Computed values

trigonal Hg2ZnSb2 in P3m1, trigonal, (0001) biaxial strain, ε = +1%
functional: HSE06
calculated band gap: 0.00 eV

triclinic FeC2N2S2 in P-1, triclinic
functional: PBEsol+DMFT
calculated band gap: 1.78 eV
expt.: FeC2N2S2 (C2/m): band gap 3.2 eV (powder, diffuse reflectance)

Np in Im-3m
functional: LDA+SOC
calculated band gap: 0.00 eV
expt.: Np (phase not stated): band gap 0 eV (metallic, no gap)

hexagonal LaMgZn2 in P63/mmc, hexagonal
functional: r²SCAN
calculated band gap: 0.00 eV
expt.: LaMgZn2 (phase not stated): band gap 0 eV (a metal, no gap)

orthorhombic ScIn2AlN4 in Cmmm, orthorhombic
functional: HSE06
calculated band gap: 2.22 eV

orthorhombic Y6AsS4 in Cmcm, orthorhombic
functional: HSE06
calculated band gap: 0.00 eV

monoclinic Be2Pb5S5Se2 in Cm, monoclinic
functional: SCAN
calculated band gap: 0.94 eV

rhombohedral GaAsSe in R-3m, rhombohedral
functional: r2SCAN+rVV10
calculated band gap: 0.61 eV

orthorhombic Zr4RuCu in Cmmm, orthorhombic, (100) biaxial strain, ε = -1%
functional: PBEsol+DMFT
calculated band gap: 0.00 eV

Au2As2SeS in Pc
functional: HSE06+D3(BJ)
calculated band gap: 0.82 eV

orthorhombic TiMnSi4 in F222, orthorhombic
functional: r²SCAN
calculated band gap: 0.00 eV

tetragonal SrZrSb in I4/mmm, tetragonal, (001) biaxial strain, ε = +3.6%
functional: HSE06
calculated band gap: 0.00 eV